DFT results

Within PBEsol, ZrCO4 (I41/amd) is found to have a C_p at 300 K of 90.48 J/(mol K), an entropy (298.15 K) of 70.86 J/(mol K), a n_∞ (orientational average) of 2.136 and a birefringence (n_e − n_o) of 0.161. Within PBEsol, BeZnS2 (P3m1) is found to have a C_p at 300 K of 82.96 J/(mol K), an entropy (298.15 K) of 90.08 J/(mol K) and a n_∞ (orientational average) of 2.386. NaCl-type yttrium arsenide (YAs) was studied in PBEsol, where its C_p at 300 K equals 48.32 J/(mol K) and its entropy (298.15 K) equals 67.30 J/(mol K). rock-salt cesium fluoride (CsF) (under an applied pressure of 3 GPa) was studied in PBE, where its C_p at 300 K equals 49.68 J/(mol K) and its entropy (298.15 K) equals 88.38 J/(mol K). When CsF (B1, Fm-3m) at ambient pressure is measured, the heat capacity is 50.66 J/(mol K) (298 K) and the standard entropy is 88.3 J/(mol K) (298.15 K). Within PBE, bcc potassium (K) (under an applied pressure of 4 GPa) is found to have a C_p at 300 K of 25.26 J/(mol K) and an entropy (298.15 K) of 51.50 J/(mol K). Experiment gives K (Im-3m) at ambient pressure a heat capacity of 29.6 J/(mol K) (298.15 K, evaluated compilation) and a standard entropy of 64.18 J/(mol K) (298.15 K). Within PBEsol, diamond-cubic Ge (Fd-3m) is found to have a C_p at 300 K of 23.22 J/(mol K) and an entropy (298.15 K) of 32.51 J/(mol K). In the lab, Ge (Fd-3m) shows a heat capacity of 23.4 J/(mol K) (diamond, 298 K) and a standard entropy of 7.432 cal/(mol K) (diamond cubic, 298.15 K). ScGaAlN3 (P3m1, trigonal) was studied in PBEsol, where its C_p at 300 K equals 113.46 J/(mol K), its entropy (298.15 K) equals 94.62 J/(mol K) and its n_∞ (orientational average) equals 2.829. rock-salt RbCl (Fm-3m) (at 2 GPa) was studied in PBE, where its C_p at 300 K equals 50.16 J/(mol K) and its entropy (298.15 K) equals 90.34 J/(mol K). As measured, RbCl (Fm-3m) at ambient pressure has a standard entropy of 95.9 J/(mol K) (298 K). As measured, RbCl (rock-salt, Fm-3m) at ambient pressure has a heat capacity of 51.21 J/(mol K) (298 K). Within PBEsol, Cu2InGaTe4 (I-4) is found to have a C_p at 300 K of 193.68 J/(mol K) and an entropy (298.15 K) of 334.80 J/(mol K). BeMgZnTe3 (P3m1, trigonal) was studied in PBEsol, where its C_p at 300 K equals 138.30 J/(mol K), its entropy (298.15 K) equals 215.94 J/(mol K) and its n_∞ (orientational average) equals 2.717. Within PET-OMAD-S (machine-learned potential), rock-salt zirconium carbide (ZrC) (Fm-3m, cubic) (under an applied pressure of 3 GPa) (remark: doubtful: the result may have an error that comes from the set-up or the analysis) is found to have a C_p at 300 K of 37.90 J/(mol K) and an entropy (298.15 K) of 34.02 J/(mol K). In the lab, ZrC (Fm-3m) at ambient pressure shows a heat capacity of 38 J/(mol K). In the lab, ZrC (cubic, Fm-3m) at ambient pressure shows a standard entropy of 33.3 J/(mol K) (298 K).